rock-salt SrTe in Fm3̄m, no. 225 ((111) biaxial strain, ε_∥ = +3.6%, ε_⊥ = 0) was studied in GW (G0W0 from PBE), where its computed band gap equals 2.9 eV. When unstrained SrTe (Fm-3m) is measured, the smallest direct gap is 3.6 eV (optical spectroscopy).
AlMoSCl4 in P4/n was studied in r2SCAN+U+rVV10, where its mass density equals 3.16 g/cm3 and its energy above the lowest-energy combination of other phases equals 277 meV/atom.
Within DFT-r2SCAN, cubic Ti₃VC₃N in Pm3̄m, no. 221 is found to have a mass density of 5.28 g/cm3, an energy above the lowest-energy combination of other phases of 21 meV/atom, an energy of cohesion of 6.93 eV atom⁻¹ and a DOS at the Fermi level of 0.35 per eV per atom.
Mg3InSb3 in C2221 was studied in DD-RSH-CAM with spin-orbit coupling, where its computed difference between the lowest direct and fundamental band gaps (E_dir − E_g) in DD-RSH-CAM equals 0.00 eV.
The neutral hydrogen interstitial (Hᵢ) in WC-type TaN (36-atom supercell, N-rich conditions) was studied in DFT-PBE (remark: doubtful: it includes the strain energy of another functional's geometry), where its ΔE_f equals 1.1 eV.
Within DFT (LDA), rutile SnO₂ in P4₂/mnm, no. 136 is found to have a computed lowest direct bandgap of 0.850 eV. When it is measured, the band gap is 3.5 eV (approximate).
Within RPBE, InGaTe2 in R-3m is found to have a density of states N(E) averaged over approximately E_F ± 0.2 eV of 0.422 states/eV per atom and a mean Fermi speed of 9.184 10⁵ m/s.
Within PBE+D3(BJ), a sheet of HfZr2Se5Te in Cm (2 layers) is found to have a cleavage energy E_cl of 0.5 J/m².